Computed values

Ba2SnGeO6 (space group #19) was studied in PET-MAD, harmonic, on a structure that the potential relaxed and DFT didn't, where its edge ratio ν_high/ν_low of the lowest-lying vibrational band gap predicted by an ML potential (1 for a gapless spectrum) equals 1.05, its MLIP zero-point energy E_ZPE equals 58.9 meV/atom and its vibrational contribution to the entropy at T = 298 K (ML potential) equals 249 J/(mol K).

Ga4BiSb3 (space group #215) was studied in PET-OMAD-S (machine-learned potential), where its mean coefficient of linear thermal expansion at room temperature equals 5.320 ppm/K, its heat-capacity-weighted average of the mode Grüneisen parameters at room temperature equals 0.539, its heat capacity Cp at room temperature equals 192.00 J/(mol K) and its entropy at 298.15 K equals 330.16 J/(mol K).

LaAu2Al2 (space group I4/mmm) was studied in r2SCAN, where its E_above_hull equals 0.0 meV/atom, its E_coh per atom equals 4.42 eV/atom, its D(EF) equals 0.46 per eV per atom, its bare electronic specific heat coefficient γ equals 5.45 mJ/(mol K²), its theoretical density equals 9.27 g/cm3 and its formation enthalpy with spin-orbit coupling equals -0.866 eV/atom.

ScAlRh2 (space group #71) was studied in PBEsol+DMFT, where its electronic specific heat coefficient equals 1.180 mJ/(mol K²).

Within r2SCAN, Sr2CaGe2N2 (space group #11) is found to have an E_above_hull of 22 meV/atom, an E_coh per atom of 4.12 eV/atom, a D(EF) of 0.14 per eV per atom, a bare electronic specific heat coefficient γ of 2.38 mJ/(mol K²) and a theoretical density of 4.32 g/cm3.

Within PBEsol+DMFT, WCo (10-10) (space group #166) (5.4 Å thick layer) is found to have an electronic specific heat coefficient of 15.060 mJ/(mol K²).

Within PET-MAD, harmonic, on a structure that the potential relaxed and DFT didn't, IrV2O7 (space group #15) is found to have an edge ratio ν_high/ν_low of the lowest-lying vibrational band gap predicted by an ML potential (1 for a gapless spectrum) of 1.11, a MLIP zero-point energy E_ZPE of 74.4 meV/atom and a vibrational contribution to the entropy at T = 298 K (ML potential) of 162 J/(mol K).

itsiite (Ba2CaSi4B2O14) was studied in r2SCAN, where its heat capacity at 50 K and constant volume equals 62 J/(mol K), its heat capacity at 100 K and constant volume equals 145 J/(mol K), its heat capacity at 200 K and constant volume equals 271 J/(mol K), its heat capacity at 298 K and constant volume equals 359 J/(mol K), its heat capacity at 600 K and constant volume equals 490 J/(mol K) and its heat capacity at 1000 K and constant volume equals 538 J/(mol K).

Ti2Cr (space group #63) was studied in r2SCAN, where its E_above_hull equals 78 meV/atom, its E_coh per atom equals 4.21 eV/atom, its D(EF) equals 0.72 per eV per atom, its bare electronic specific heat coefficient γ equals 5.13 mJ/(mol K²) and its theoretical density equals 4.98 g/cm3.

Within r2SCAN, Cr3NiN (space group #11) is found to have an E_above_hull of 159 meV/atom, an E_coh per atom of 4.17 eV/atom, a D(EF) of 0.56 per eV per atom, a bare electronic specific heat coefficient γ of 6.65 mJ/(mol K²) and a theoretical density of 6.80 g/cm3.

Within PBEsol+DMFT, TaNb2Au6 (space group #166) (under 4 GPa) is found to have an electronic specific heat coefficient of 6.840 mJ/(mol K²).

BC2V6 (space group #148) (biaxially strained by -0.5% in the (0001) plane) was studied in PBEsol+DMFT, where its electronic specific heat coefficient equals 22.842 mJ/(mol K²).

Within PBEsol+DMFT, LiVIrAl (space group #216) is found to have an electronic specific heat coefficient of 0.588 mJ/(mol K²).

Within r2SCAN, MgTiRhIn (space group #99) is found to have an E_above_hull of 17 meV/atom, an E_coh per atom of 4.07 eV/atom, a D(EF) of 0.25 per eV per atom, a bare electronic specific heat coefficient γ of 2.32 mJ/(mol K²) and a theoretical density of 6.80 g/cm3.

Within r2SCAN+rVV10, CuNb2S4 (space group #156) is found to have an E_above_hull of 33 meV/atom, an E_coh per atom of 5.39 eV/atom, a D(EF) of 0.36 per eV per atom, a bare electronic specific heat coefficient γ of 5.88 mJ/(mol K²) and a theoretical density of 5.05 g/cm3.

Within r2SCAN, CuPt2Se4 (space group #10) is found to have an E_above_hull of 15 meV/atom, an E_coh per atom of 4.01 eV/atom, a D(EF) of 0.02 per eV per atom, a bare electronic specific heat coefficient γ of 0.42 mJ/(mol K²), a theoretical density of 8.81 g/cm3 and a formation enthalpy with spin-orbit coupling of -0.373 eV/atom.

Sr2NiAuAl4 (space group #38) (biaxially strained by -3% in the (001) plane) was studied in PBEsol+DMFT, where its electronic specific heat coefficient equals 9.632 mJ/(mol K²).

Within r2SCAN, Mg2AlO2(BO3) (space group #55) is found to have a phonon entropy Sph(50 K) of 0.9 J/(mol K), a phonon entropy Sph(100 K) of 11.7 J/(mol K), a phonon entropy Sph(200 K) of 54.9 J/(mol K), a phonon entropy Sph(298 K) of 102.6 J/(mol K), a phonon entropy Sph(600 K) of 222.3 J/(mol K) and a phonon entropy Sph(1000 K) of 326.7 J/(mol K).

Within r2SCAN+U, Mg2NiO3 (space group #164) is found to have a heat capacity at 50 K and constant volume of 4.8 J/(mol K), a heat capacity at 100 K and constant volume of 30.0 J/(mol K), a heat capacity at 200 K and constant volume of 85.2 J/(mol K), a heat capacity at 298 K and constant volume of 113.4 J/(mol K), a heat capacity at 600 K and constant volume of 139.2 J/(mol K) and a heat capacity at 1000 K and constant volume of 145.8 J/(mol K).

Within r2SCAN+U+rVV10, α-CrF4 (space group P42/mnm) is found to have a phonon entropy Sph(50 K) of 10.5 J/(mol K), a phonon entropy Sph(100 K) of 33.5 J/(mol K), a phonon entropy Sph(200 K) of 77.5 J/(mol K), a phonon entropy Sph(298 K) of 113.0 J/(mol K), a phonon entropy Sph(600 K) of 188.5 J/(mol K) and a phonon entropy Sph(1000 K) of 249.0 J/(mol K).

Within PET-OMAD-S (machine-learned potential), pyrite-type RuTe2 (under 3 GPa) is found to have a lowest optical phonon frequency at Γ (imaginary shown as negative) of 91.77 cm⁻¹, a mean coefficient of linear thermal expansion at room temperature of 8.271 ppm/K, a heat-capacity-weighted average of the mode Grüneisen parameters at room temperature of 1.771, a heat capacity Cp at room temperature of 71.43 J/(mol K) and an entropy at 298.15 K of 96.69 J/(mol K). When RuTe2 (Pa-3) at ambient pressure is measured, the heat capacity is 72.42 J/(mol K) (powder, 298.15 K, adiabatic calorimetry) and the standard entropy is 94.95 J/(mol K) (powder, 298.15 K, adiabatic calorimetry).

Within r2SCAN, harmonic, at constant volume, Hf3N4 (space group R-3m) is found to have a harmonic phonon specific heat Cph at 298 K using the r2SCAN functional of 130.9 J/(mol K).

Within r2SCAN+rVV10, non-crystalline HfTiTaOx (Hf:Ti:Ta = 59:24:17) (remark: a learned potential made the glass) is found to have a S_vib(300 K) of 2.33 k_B per atom and a zero-point vibrational energy of 70.6 meV/atom.

Within r2SCAN, InAlN2 (space group Pna21) is found to have a heat capacity at 50 K and constant volume of 9.2 J/(mol K), a heat capacity at 100 K and constant volume of 24.4 J/(mol K), a heat capacity at 200 K and constant volume of 50.4 J/(mol K), a heat capacity at 298 K and constant volume of 68.8 J/(mol K), a heat capacity at 600 K and constant volume of 89.6 J/(mol K) and a heat capacity at 1000 K and constant volume of 96.0 J/(mol K).

Mn3Al4Si2 (space group #5) was studied in PBEsol+DMFT at 600 K with a fixed double counting, where its magnetic-ion share of the DMFT DOS at the gap edge where that share is smaller (0 if gapless or if a wide band sets the gap) equals 0.00 % and its electronic heat capacity coefficient by DMFT equals 53.1 mJ/(mol K²).

Within PBEsol+DMFT, Pd4Ni (space group #69) is found to have an electronic specific heat coefficient of 43.630 mJ/(mol K²).

Within r2SCAN, LaCe3Pm2N6 (space group #12) is found to have an E_above_hull of 3 meV/atom, a D(EF) of 0.54 per eV per atom, a bare electronic specific heat coefficient γ of 15.1 mJ/(mol K²), a theoretical density of 7.73 g/cm3 and a net magnetic moment excluding Pm 4f moments of 0.00 μB per formula unit.

V3PdN (space group #221) was studied in r2SCAN, where its lowest optical phonon frequency at Γ (imaginary shown as negative) equals 158.1 cm⁻¹, its mean coefficient of linear thermal expansion at room temperature equals 6.914 ppm/K, its heat-capacity-weighted average of the mode Grüneisen parameters at room temperature equals 1.740, its heat capacity Cp at room temperature equals 108.10 J/(mol K) and its entropy at 298.15 K equals 130.70 J/(mol K).

Within r2SCAN+rVV10, GdSiI (space group P-3m1) is found to have an E_above_hull of 0.0 meV/atom, an E_coh per atom of 4.68 eV/atom, a D(EF) of 0.26 per eV per atom, a bare electronic specific heat coefficient γ of 1.83 mJ/(mol K²), a theoretical density of 6.22 g/cm3 and a formation enthalpy with spin-orbit coupling of -1.156 eV/atom.

Within r2SCAN, Hf3CoSi3 (space group C2/m) is found to have an E_above_hull of 0.0 meV/atom, an E_coh per atom of 6.25 eV/atom, a D(EF) of 0.35 per eV per atom, a bare electronic specific heat coefficient γ of 5.88 mJ/(mol K²), a theoretical density of 10.15 g/cm3 and a formation enthalpy with spin-orbit coupling of -0.847 eV/atom.

MgPtIn (space group #216) was studied in r2SCAN, where its lowest optical phonon frequency at Γ (imaginary shown as negative) equals 141.7 cm⁻¹, its mean coefficient of linear thermal expansion at room temperature equals 11.01 ppm/K, its heat-capacity-weighted average of the mode Grüneisen parameters at room temperature equals 1.632, its heat capacity Cp at room temperature equals 73.44 J/(mol K) and its entropy at 298.15 K equals 113.70 J/(mol K).

A sheet of Zr3VSe8 (space group R-3m) (1 layer) was studied in PBEsol+DMFT, where its electronic specific heat coefficient equals 38.11 mJ/(mol K²).